A Sn_Bi center in bismuth indate (BiInO3) (space group Pna21) was studied in r2SCAN with HSE06 band edges, where its emission width at 300 K (hole capture at charge -1) equals 0.60 eV.
gold gallium telluride (AuGaTe2) (space group I-42d) was studied in LDA, where its volume equals 28.6 Å³/atom.
Gd2Hf2O7 (space group C2/m) was studied in r²SCAN, where its electron effective mass equals 0.57 m_e.
nickel monoaluminide (NiAl) (space group Pmmn) was studied in PET-MAD-S 1.6 (machine-learned potential), where its lowest optical phonon at the zone centre (negative if imaginary) equals 152.4 cm⁻¹.
Li3WO4(OH) (space group P1) was studied in HSE06, where its calculated least direct gap equals 5.39 eV and its calculated band gap with spin-orbit coupling equals 5.27 eV.
magnesium zirconium sulfide (Mg2ZrS4) (space group P4122) was studied in r²SCAN, where its distance to the next valence band equals 0.00 eV.
Within r2SCAN+rVV10, Y6AuBi2 intermetallic (space group P-62m) is found to have a resistivity times mean free path along worst axis of 75.4 ×10⁻¹⁶ Ω m² and a spin polarisation of current of 74 %.
Within r2SCAN with spin-orbit coupling, self-consistent, Fe6CoAl intermetallic (space group P4/mmm) is found to have a self-consistent anisotropy constant K in r2SCAN of 0.14 MJ/m³ and a self-consistent anisotropy energy per magnetic atom in r2SCAN of 0.012 meV.
sodium neptunium chloride (NaNpCl6) (space group C2/m) was studied in r2SCAN+rVV10, where its magnetisation equals 0.10 T.
Within revPBE+D3, corundum-type chromia is found to have an elastic constant C33 of 326 GPa, an elastic constant C44 of 144 GPa and an elastic constant C66 of 89.0 GPa. Measurements on it find a C33 of 362 GPa (eskolaite, 298 K) and a C44 of 159 GPa (single crystal).
Within PET-OMAD-S (machine-learned potential), CaCu2In intermetallic (space group Fm-3m) is found to have a lowest optical phonon at the zone centre (negative if imaginary) of 77.93 cm⁻¹.
Within r²SCAN, SrAg3Ga2 intermetallic (space group C2/m) is found to have a reflectance (450 nm) of 60 %, a reflectance (550 nm) of 74 %, a reflectance (633 nm) of 77 % and a reflectance (650 nm) of 77 %.
amorphous B50C50 at 2.099 g/cm³ was studied in r2SCAN+rVV10 (remark: a learned potential made the glass; this method failed its lab check; its conductivities tend to be low), where its Allen-Feldman thermal conductivity (100 K) equals 0.434 W/(m K), its Allen-Feldman thermal conductivity (150 K) equals 0.781 W/(m K), its Allen-Feldman thermal conductivity (200 K) equals 1.11 W/(m K), its Allen-Feldman thermal conductivity (250 K) equals 1.40 W/(m K), its Allen-Feldman thermal conductivity (400 K) equals 1.96 W/(m K) and its Allen-Feldman thermal conductivity (500 K) equals 2.17 W/(m K).
Within r2SCAN+rVV10, iron tantalum sulfide (FeTa2S6) (space group Cm) is found to have a barrier to sliding of 1.64 meV/Å² and a barrier to sliding, at the harder gap if there are two of 1.64 meV/Å².
Fm-3m NdSb(100) on Immm RbO(001) was studied in r2SCAN+rVV10, where its shortest distance across equals 3.77 Å and its interface dipole equals 2.64 eV.
Within r2SCAN+rVV10, C12H16Cl2N2O (space group P-1) is found to have a distance to the next valence band of 0.00 eV.
A H_i center in alpha-iron tetraphosphide (in the growth limit that most favours this defect) was studied in r2SCAN with HSE06 band edges, where its formation energy with Fermi level at valence band top (charge +1) equals 0.55 eV and its formation energy with Fermi level at valence band top (charge -1) equals 3.40 eV.
Within r²SCAN, Ga5P3Se3 (space group Pmm2) (300 K) is found to have a median free path (heat carriers) of 120 nm, a median speed (heat carriers) of 2.3 km/s and a median lifetime (heat carriers) of 49 ps.
a-Si11Te89 was studied in r2SCAN+rVV10 (remark: a learned potential made the glass), where its density equals 5.33 g/cm³.
a-(Al2O3)0.408(HfO2)0.521(TiO2)0.07 was studied in r²SCAN (remark: a learned potential made the glass), where its static dielectric constant equals 12.410.
Na2RaSn intermetallic (space group Pmmn) was studied in r²SCAN, where its states at the Fermi level per eV per atom of its element (Ra 6d) equals 0.013, its states at the Fermi level per eV per atom of its element (Sn 5s) equals 0.003 and its states at the Fermi level per eV per atom of its element (Sn 5p) equals 0.073.
Within r²SCAN, Fe2Rh4Pt3 intermetallic (space group P-1) is found to have a plasma frequency of 3.18 eV, a rms Fermi velocity of 2.21 ×10⁵ m/s, a resistivity times mean free path of 12.0 ×10⁻¹⁶ Ω m², a lowest plasma frequency of 2.88 eV, a highest plasma frequency of 3.57 eV and a resistivity times mean free path along best axis of 10.1 ×10⁻¹⁶ Ω m².
Within r²SCAN, LaCeOs2P2O2 (space group P4mm) is found to have a states at Fermi level with spin-orbit coupling of 0.47 per eV per atom.
manganese iridium nitride (Mn2IrN) (space group P-6m2) was studied in r²SCAN, where its calculated band gap with spin-orbit coupling equals 0.00 eV.
Within r2SCAN with HSE06 band edges, In vacancy in MgZrIrIn (space group F-43m) (in the growth that favours it most) is found to have a formation energy with Fermi level in mid gap of 0.38 eV.
Within r2SCAN+U, barium copper ruthenium oxide (Ba2CuRuO6) (space group I4/mmm) is found to have a states at the Fermi level per eV per atom of its element (Ba 5d) of 0.096, a states at the Fermi level per eV per atom of its element (Cu 3d) of 0.036, a states at the Fermi level per eV per atom of its element (Ru 4d) of 1.87 and a states at the Fermi level per eV per atom of its element (O 2p) of 0.47.
Within HSE06, BiMnGeO5 (space group C2/c) is found to have an electronic permittivity of 4.79, a refractive index of 2.19, a birefringence of 0.096, a reflectance below the gap of 0.139 and an electronic polarisability of 13.4 Å³ per formula unit.
Within r2SCAN+rVV10, RbTcO2F4 (space group P-421m) is found to have a field gradient Vzz (Rb) of 2.39 ×10²¹ V/m², a field gradient's asymmetry (Rb) of 0.67, a quadrupole coupling size (Rb) of 7.73 MHz, a highest NQR line (Rb) of 4.15 MHz, a field gradient Vzz (Tc) of 11.0 ×10²¹ V/m² and a field gradient's asymmetry (Tc) of 0.77.
Within r2SCAN+rVV10, ZrO2(CO2) (space group C2) is found to have a density of 3.70 g/cm³, an energy above competing phases of 43 meV/atom and a cohesive energy of 6.73 eV/atom.
Pb3CdSTe3 (space group R3m) was studied in PBEsol (remark: without LO-TO splitting), where its highest zone-center phonon equals 186 cm-1.
Within r²SCAN, lithium terbium copper phosphide (LiTbCu2P2) (space group P-3m1) is found to have a field gradient's asymmetry (P) of 0.00.
Within r2SCAN+rVV10, potassium gold neptunium sulfide (KAuNpS3) (space group Cmcm) is found to have an energy above hull of 0.0 meV/atom, a cohesive energy of 4.52 eV/atom, a density of 6.50 g/cm³ and a formation energy with spin-orbit coupling of -1.366 eV/atom.